{"compound": "Ni₂RuTa", "space_group": "I4/mmm", "method": "r2SCAN", "mean imaginary dielectric constant ε₂ due to interband transitions at wavelengths of 800 to 2500 nm": 41}
{"compound": "BiZnO2Cl", "space_group": "P4mm", "method": "HSE06", "theoretical smallest direct band-gap energy Eg,dir [eV]": 4.16}
{"compound": "Br₆Cu₂Mo", "space_group": "R3̄", "system": "freestanding sheet, 1 layer", "method": "r2SCAN+rVV10", "cleavage energy Ecl [J m⁻²]": 0.3}
{"compound": "Hf6CuC4", "space_group": "Cmcm", "method": "r2SCAN", "DOS at EF with SOC [per eV per atom]": 0.31, "cohesive energy per atom with spin-orbit coupling (SOC) [eV/atom]": 7.28}
{"compound": "F₃Fe", "space_group": "P4₁2₁2", "method": "r2SCAN+U", "net magnetization [Bohr magnetons per atom]": 0.0}
{"compound": "Mg₃O₈V₂", "space_group": "R3̄m", "system": "vanadium-site Si", "method": "HSE06", "acceptor ionization energy (0/-1) [eV]": 1.07, "(0/-1) thermodynamic transition level below the conduction band edge [eV]": 3.91}
{"compound": "AlGe₂La₂", "space_group": "C2/c", "method": "r2SCAN+rVV10", "ρ_calc [g/cc]": 6.16, "E_compound − E_competing phases [meV per atom]": 55, "E_coh per atom [eV/atom]": 4.88, "density of states at the Fermi energy [per eV per atom]": 0.48}
{"compound": "ScTi₂", "space_group": "Pmmn", "method": "r2SCAN", "average Bader volume of Sc [Å^3]": 14.0, "average Bader volume of Ti [Å^3]": 22.4}
{"compound": "Heusler Co2TiSn", "space_group": "Fm-3m", "method": "r2SCAN", "formation energy from the elements [eV/atom]": -0.4, "experiment": "formation enthalpy = -154 kJ/mol (powder, 298 K, high-temperature direct synthesis calorimetry)"}
{"compound": "CuGaO₂ (011̄2) grown on LaYO₃ (100)", "method": "r2SCAN+rVV10", "separation work [J m⁻²]": 1.62, "shortest interatomic distance across the interface [Å]": 1.90, "interfacial dipole energy [eV]": 0.99}
{"compound": "Ca2NbN3", "space_group": "C2/c", "system": "-2% biaxial strain in the (010) plane", "method": "vdW-DF-cx", "theoretical Eg (direct) [eV]": 2.339}
{"compound": "Sb₂Se₂Te", "space_group": "Pnma", "method": "HSE06", "theoretical bandgap energy [eV]": 1.3}
{"compound": "ordered Hf₀.₅Zr₀.₅O₂", "space_group": "Pc", "system": "pair made of Hf-site Mg and Hf-site Sr, an ordered alloy", "method": "HSE06", "magnetic moment (q = 0) [μB]": 0, "magnetic moment (q = -4) [μB]": 0}
{"compound": "CsTe₂Tl", "space_group": "I4/mcm", "method": "r2SCAN+rVV10", "mean atomic volume [Å³/atom]": 39}
{"compound": "CuFe3(PO4)4", "space_group": "Pm", "method": "r2SCAN+U", "paramagnetic Curie–Weiss temperature [K]": -194}
{"compound": "Y3Ir7Si4", "space_group": "C2/m", "method": "r2SCAN", "mean imaginary dielectric constant ε₂ due to interband transitions at wavelengths of 800 to 2500 nm": 37}
{"compound": "defect chalcopyrite HgGa2Te4", "space_group": "I-4", "method": "HSE06", "theoretical bandgap energy [eV]": 1.5}
{"compound": "MgSr₃Zn", "space_group": "Cmcm", "method": "r2SCAN", "zz component of the Mg electric-field-gradient tensor in its principal axis system [×10²¹ V/m²]": -0.01, "zz component of the Zn electric-field-gradient tensor in its principal axis system [×10²¹ V/m²]": 0.59, "Zn-site field-gradient asymmetry parameter": 0.03, "Zn quadrupolar coupling magnitude [MHz]": 1.73, "highest-frequency Zn NQR line [MHz]": 0.519}
{"compound": "IrNi₂W", "space_group": "I4/mmm", "method": "PET-OMat-S (machine-learned potential)", "second-order elastic constant C44 [GPa]": 155.8, "νH": 0.313, "longitudinal wave velocity of the polycrystalline aggregate [km s⁻¹]": 5.144, "transverse elastic wave velocity in the polycrystal [km s⁻¹]": 2.683, "θD^el [K]": 379.9}
{"compound": "Ga₄La₂NiSn₂", "space_group": "I4/mmm", "system": "Sn-119 Moessbauer spectrometry", "method": "r2SCAN", "Sn Mössbauer shift δ (w.r.t. CaSnO₃ or SnO₂) [mm/s]": 2.04, "quadrupole splitting (QS) at the Sn site [mm/s]": -0.30, "zz component of the Sn electric-field-gradient tensor in its principal axis system [×10²¹ V/m²]": 3.57, "Sn-site field-gradient asymmetry parameter": 0.00}
{"compound": "CoVTe2", "space_group": "P-3m1", "method": "r2SCAN", "maximum local magnetic moment [μB]": 2.40, "magnetization [T]": 0.57, "Fermi-level spin polarization magnitude [%]": 92, "energy of the lowest non-ferromagnetic order relative to the ferromagnetic state [meV per magnetic atom]": 11}
{"compound": "AsPu₂Rh₃", "space_group": "R3̄m", "method": "r2SCAN", "resistivity × MFP, worst axis [×10⁻¹⁶ Ω m²]": 21.0}
{"compound": "Ga₂InSc₂", "space_group": "P4/mbm", "method": "r2SCAN", "bulk modulus K [GPa]": 84}
{"compound": "S₂V", "space_group": "Fmm2", "method": "r2SCAN+rVV10", "largest sphere-integrated spin magnetisation [μB]": 0.92}